When AlNiMn2 [#119] is calculated with r2SCAN, the reflection dip wavelength λ_dip is 530 nm and the R at the reflectance dip is 49 %. When K2BaCeS4 [Imma] is calculated with r²SCAN+rVV10, the hull distance is 33 meV atom⁻¹, the atomization energy per atom is 4.55 eV atom⁻¹ and the density is 3.43 g/cm3. We ran r²SCAN+rVV10 on Cmc21 MoP2(010) on F-43m BP(100) and found that its closest atomic contact across the interface is 1.96 Å. When CoZnGeO4 [#91] is calculated with r²SCAN+U and HSE06, the frequency of the highest polar LO mode is 705 1/cm. When GaAg2Sc3 [#123] is calculated with r2SCAN, the modulus of rigidity is 38.2 GPa, the Young's modulus is 100 GPa, the Poisson's ratio is 0.31, the density is 5.96 g/cm3, the B is 88.0 GPa and the A^U is 1.3. When a (001)-oriented surface of InSmLa2SbAs2 [#129] (slab: large) is calculated with BEEF-vdW, on RPBE's structures, the E_ads(H) from BEEF-vdW is 0.86 eV, the BEEF-vdW adsorption energy of CO is -0.55 eV and the difference in adsorption energies (H minus CO) at the BEEF-vdW level is 1.41 eV. We ran r2SCAN on Ba4Sb2O9 [#176] and found that its ε(0) is 15. We ran HSE06 on InSmBa2Te5 [#36] (remark: 4f levels left out) and found that its calculated direct gap Eg^dir is 1.42 eV. When KNaLi2Be4P4 [C2/m] is calculated with PBEsol, the ε(0) is 15. When Au5Cu2Si [#63] is calculated with r2SCAN, the ε1 at 633 nm is -15 and the optical dielectric constant (imaginary part, 633 nm) is 16. We ran vdW-DF3-opt2 on TiBaF6 [#166] and found that its calculated lowest direct band-gap energy E_dir is 4.755 eV. When GaCo8 [#139] is calculated with r2SCAN, the R(450 nm) is 59 %, the R(550 nm) is 65 %, the R(633 nm) is 68 % and the R(650 nm) is 68 %. We ran HSE06 on Zn2Na3O4 [#58] and found that its calculated spin-resolved band gap (one channel) is 4.21 eV. When Ta4GeP [#124] is calculated with r2SCAN, the modulus of rigidity is 104 GPa, the Young's modulus is 270 GPa, the Poisson's ratio is 0.30, the density is 14.3 g/cm3, the B is 225 GPa and the A^U is 0.07. When Pt3Mn2Ti [#65] is calculated with r2SCAN, the shortest Mn–Pt bond length is 2.72 Å and the shortest Ti–Pt bond length is 2.72 Å. We ran OFR2 on ordered Mg0.25Cd0.5Zn0.25S [#156] and found that its average electron effective mass is 0.18 mₑ. When ordered In0.5Ga0.5P0.25Sb0.75 [#156] (+1.6% uniaxial strain along [0001]) is calculated with PBEsol, the minimum optical phonon frequency ω_min at the Γ point (imaginary modes negative) is 27.65 1/cm. When GaSeCl [#11] is calculated with HSE06+D3, the minimum optical phonon frequency ω_min at the Γ point (imaginary modes negative) is 49.97 1/cm. We ran r²SCAN with HSE06's shift on non-crystalline HfZrSiON (20.1 at.% Hf, 9.5 at.% Zr, 5.6 at.% Si, 53.1 at.% O and 11.7 at.% N) (remark: a learned potential made the glass) and found that its calculated optical band gap Eg from the Tauc plot is 3.945 eV and its optical constant n at 633 nm is 2.179. When C8H14ClN3O4S [#4] is calculated with r²SCAN+rVV10, the mean net atomic charge of C from Bader analysis is 0.67 e, the mean net atomic charge of H from Bader analysis is 0.30 e, the mean net atomic charge of O from Bader analysis is -1.20 e, the mean net atomic charge of N from Bader analysis is -1.33 e, the mean net atomic charge of S from Bader analysis is 0.01 e and the mean net atomic charge of Cl from Bader analysis is -0.76 e. When Y2Rh2CuSi3 [Amm2] is calculated with r2SCAN, the EFG Vzz (Cu) is 3.56 ×10²¹ V/m², the (Vxx − Vyy)/Vzz at the Cu site is 0.42, the modulus of the copper nuclear quadrupole coupling e²Qq/h is 18.9 MHz and the frequency of the uppermost Cu NQR line is 9.74 MHz. We ran r2SCAN on Ti2HfN3 [#71] and found that its formation energy from the elements is -1.9 eV atom⁻¹. We ran r2SCAN on SiO2 [#33] and found that its volume per atom is 15 A^3/atom. Measurements on SiO2 (P3221) find a volume of 12.57 Å³/atom (diffraction). When HgSrB2O5 [#2] is calculated with r2SCAN, the formation energy from the elements is -2.3 eV atom⁻¹.